Simulation summary

Formula & Symmetry & System & Method & Computed E$_{gap}$ [eV] & lab value \\
\hline
antifluorite Li2S & Fm-3m & at 1.5 GPa & PBE+D2 & 3.37 & - \\
Zr$_{2}$SiN$_{4}$ & R3m, rhombohedral & - & PBEsol & 0.00 & - \\
La$_{2}$TeI$_{2}$ & P-3m1, trigonal & - & r2SCAN+D4 & 0.00 & - \\
Pd$_{4}$Se$_{3}$S & P4$_{2}$/nmc, tetragonal & - & HSE06 & 0.31 & - \\
Ni$_{4}$GeSi$_{3}$ & Pm, monoclinic & - & optB86b-vdW & 0.00 & - \\
InGa$_{2}$N$_{3}$ & Cmc2$_{1}$, orthorhombic & - & HSE06@PBE & 1.97 & - \\
Zn$_{4}$B$_{6}$O$_{13}$ & I-43m, cubic & - & HSE06 & 5.52 & band gap 5.71 eV (UV cutoff edge in transmission) \\
Sc$_{2}$InN$_{3}$ & I4/mmm, tetragonal & biaxial ε$_{∥}$ = +1.5%, (001) plane & PBE0 & 2.35 & - \\
KCrGeTe$_{3}$ & P-31m, trigonal & - & PBE & 0.00 & - \\
Ba$_{2}$LuBiO$_{6}$ & R-3, rhombohedral & - & r2SCAN & 2.28 & - \\
Li$_{2}$CaCr$_{2}$O$_{8}$ & P-3, trigonal & - & r2SCAN & 3.29 & - \\
orthorhombic CdCu2F8Ge & Cmmm & - & HSE06 & 1.02 & - \\
CsYMgTe$_{2}$Se & Cmcm, orthorhombic & - & HSE06 & 2.47 & - \\
Mg2B2O5 & P-1 & - & DD-r2SCANH & 9.51 & - \\
CdSnSiS$_{4}$ & I-4, tetragonal & - & DD-RSH-CAM with spin-orbit coupling & 2.40 & - \\
Co$_{3}$Pt$_{2}$Ni$_{3}$ & P-4m2, tetragonal & (001) plane strained biaxially by +1.6%, remaining dimensions unchanged & LDA & 0.00 & - \\
H2SeO4 & P-4 & - & HSE06 & 6.07 & - \\
zinc blende BAs & - & at 4 gigapascals & PBE0 & 2.53 & BAs (F-43m) at ambient pressure: band gap 1.8 eV (approximate value) \\
Lu2Co15Cu2 & C2/m & - & r2SCAN & 0.00 & - \\
ScAlN$_{2}$ & P-4m2, tetragonal & - & GW (G0W0@PBE) & 3.24 & - \\
C11b Ti$_{2}$Pd & - & (001) plane strained biaxially by +1.5%, remaining dimensions unchanged & revPBE & 0.00 & - \\
BaPb3 & R-3m & +2.25% shear strain between [0001] and [11-20] & r2SCAN & 0.00 & unstrained BaPb3 (R-3m): band gap 0 eV (a metal, no gap) \\
Rb$_{4}$UO$_{5}$ & I4, tetragonal & - & r2SCAN & 2.38 & - \\
RuCoSi$_{2}$ & P4/mmm, tetragonal & in the RuCoAl$_{2}$ lattice & SCAN & 0.00 & - \\